First-principles data

* hcp Y, +1.5% (0001) biaxial strain: DFT-PBE density of states within about 0.2 eV of the Fermi energy 1.891 states/eV per atom, mean Fermi velocity ⟨v_F⟩ 2.729 10⁵ m/s, intraband plasma frequency ω_p (isotropic average) 3.972 eV, in-plane Drude plasma frequency 3.306 eV, ω_p ∥ c 5.046 eV, direction-averaged ρλ 10.51 10⁻¹⁶ Ω m²
* AuAgLi2 in Fm-3m, on the lattice of AuAgZn2: DFT-PBEsol density of states within about 0.2 eV of the Fermi energy 0.267 states/eV per atom, mean Fermi velocity ⟨v_F⟩ 9.695 10⁵ m/s, isotropic shear modulus μ (Hill approximation) 11.89 GPa, isotropic Young's modulus in the Voigt–Reuss–Hill (VRH) scheme 32.97 GPa, stiffness matrix element C11 49.04 GPa, stiffness matrix element C12 48.11 GPa
* tetragonal ZrH₂, P = 15 GPa: DFT (LDA) density of states within about 0.2 eV of the Fermi energy 0.151 states/eV per atom, mean Fermi velocity ⟨v_F⟩ 5.356 10⁵ m/s
* TiPtCoAl in P4mm: DFT-PBEsol density of states within about 0.2 eV of the Fermi energy 0.863 states/eV per atom, mean Fermi velocity ⟨v_F⟩ 2.831 10⁵ m/s, stiffness matrix element C11 209.8 GPa, stiffness matrix element C12 210.9 GPa, stiffness matrix element C13 160.4 GPa, stiffness matrix element C33 293.7 GPa
* RuW₂MoC₄ in Pmm2: DFT (r2SCAN) density of states within about 0.2 eV of the Fermi energy 0.365 states/eV per atom, isotropic shear modulus μ (Hill approximation) 248.7 GPa, isotropic Young's modulus in the Voigt–Reuss–Hill (VRH) scheme 612.5 GPa, ν_VRH 0.232, longitudinal wave velocity of the polycrystalline aggregate 7.562 km/s, transverse acoustic velocity v_T in polycrystalline form 4.470 km/s
* ScP₂ in P6/mmm: SCAN density of states within about 0.2 eV of the Fermi energy 0.433 states/eV per atom, mean Fermi velocity ⟨v_F⟩ 8.766 10⁵ m/s
* AgCu₂Sn in Fm3̄m, +1.5% (111) biaxial strain: LDA (VWN) density of states within about 0.2 eV of the Fermi energy 0.234 states/eV per atom, mean Fermi velocity ⟨v_F⟩ 11.11 10⁵ m/s
* NaCl-type ScAs, P = 4 GPa: DFT-PBEsol density of states within about 0.2 eV of the Fermi energy 0.138 states/eV per atom, intraband plasma frequency ω_p (isotropic average) 3.295 eV, direction-averaged ρλ 34.88 10⁻¹⁶ Ω m²
* Ru3Al in Fm-3m, on the lattice of Cu3Al: DFT-PBEsol density of states within about 0.2 eV of the Fermi energy 1.019 states/eV per atom, mean Fermi velocity ⟨v_F⟩ 2.133 10⁵ m/s, largest local magnetic moment (spin contribution) 0.000 Bohr magnetons
* Sc2Co in I4/mcm: DFT-PBE density of states within about 0.2 eV of the Fermi energy 1.237 states/eV per atom
* VReS3Se in P3m1, on the lattice of MoReS3Se: rSCAN density of states within about 0.2 eV of the Fermi energy 0.476 states/eV per atom, degree of spin polarisation around E_F -0.14 %, largest local magnetic moment (spin contribution) 0.857 Bohr magnetons
* TiMoN₂ in P6̄m2, at the lattice parameters of HfMoN₂: DFT-PBE density of states within about 0.2 eV of the Fermi energy 0.704 states/eV per atom, mean Fermi velocity ⟨v_F⟩ 2.264 10⁵ m/s
* body-centered cubic V: DFT-PBEsol density of states within about 0.2 eV of the Fermi energy 1.707 states/eV per atom, mean Fermi velocity ⟨v_F⟩ 4.105 10⁵ m/s
* YRh2 in Fd-3m: DFT-PBEsol density of states within about 0.2 eV of the Fermi energy 0.556 states/eV per atom, isotropic shear modulus μ (Hill approximation) 73.00 GPa, isotropic Young's modulus in the Voigt–Reuss–Hill (VRH) scheme 192.0 GPa, stiffness matrix element C11 244.2 GPa, stiffness matrix element C12 137.9 GPa, stiffness matrix element C44 90.27 GPa
* bcc Nb, uniaxial strain ε = -2% along [110]: DFT (LDA) density of states within about 0.2 eV of the Fermi energy 1.528 states/eV per atom, mean Fermi velocity ⟨v_F⟩ 5.536 10⁵ m/s
* Ag in Fm3̄m, +0.75% (001) biaxial strain: DFT-PBEsol density of states within about 0.2 eV of the Fermi energy 0.264 states/eV per atom, mean Fermi velocity ⟨v_F⟩ 14.18 10⁵ m/s, intraband plasma frequency ω_p (isotropic average) 9.175 eV, in-plane Drude plasma frequency 9.174 eV, ω_p ∥ c 9.178 eV, direction-averaged ρλ 8.369 10⁻¹⁶ Ω m² [observed: unstrained Ag (Fm-3m): plasma energy 9.01 eV (from infrared optical properties), plasma energy 9 eV]
* fluorite-type PtGa₂, at the lattice parameters of AuGa₂: revPBE density of states within about 0.2 eV of the Fermi energy 0.457 states/eV per atom, mean Fermi velocity ⟨v_F⟩ 8.521 10⁵ m/s, isotropic shear modulus μ (Hill approximation) 22.41 GPa, isotropic Young's modulus in the Voigt–Reuss–Hill (VRH) scheme 59.22 GPa, stiffness matrix element C11 78.13 GPa, stiffness matrix element C12 43.73 GPa
* LiGa in Fd3̄m: DFT-PBEsol (remark: doubtful) density of states within about 0.2 eV of the Fermi energy 0.127 states/eV per atom, intraband plasma frequency ω_p (isotropic average) 2.907 eV
* beta-LiAl, uniaxial strain ε = -1% along [110]: DFT-PBEsol density of states within about 0.2 eV of the Fermi energy 0.179 states/eV per atom, mean Fermi velocity ⟨v_F⟩ 5.525 10⁵ m/s, intraband plasma frequency ω_p (isotropic average) 3.044 eV, direction-averaged ρλ 31.53 10⁻¹⁶ Ω m², strain energy per atom 0.335 meV per atom, uniaxial normal stress (compression negative) -0.805 GPa
* CoCuAl in P3m1: DFT-PBEsol density of states within about 0.2 eV of the Fermi energy 0.873 states/eV per atom, mean Fermi velocity ⟨v_F⟩ 2.590 10⁵ m/s, degree of spin polarisation around E_F -43.04 %, isotropic shear modulus μ (Hill approximation) 59.55 GPa, isotropic Young's modulus in the Voigt–Reuss–Hill (VRH) scheme 157.9 GPa, stiffness matrix element C11 245.4 GPa
* TiAl₂ in P3̄m1: DFT (r2SCAN) density of states within about 0.2 eV of the Fermi energy 0.878 states/eV per atom, mean Fermi velocity ⟨v_F⟩ 3.982 10⁵ m/s, intraband plasma frequency ω_p (isotropic average) 5.362 eV, in-plane Drude plasma frequency 5.780 eV, ω_p ∥ c 4.409 eV, direction-averaged ρλ 7.985 10⁻¹⁶ Ω m²
* alpha-Ta2C in P-3m1: DFT (LDA) density of states within about 0.2 eV of the Fermi energy 0.242 states/eV per atom, mean Fermi velocity ⟨v_F⟩ 4.016 10⁵ m/s
* Ga3InN in Pm-3m: DFT (r2SCAN) density of states within about 0.2 eV of the Fermi energy 0.458 states/eV per atom, intraband plasma frequency ω_p (isotropic average) 5.939 eV, direction-averaged ρλ 10.16 10⁻¹⁶ Ω m²
* C15 CaIr2 in Fd-3m: DFT (LDA) density of states within about 0.2 eV of the Fermi energy 0.916 states/eV per atom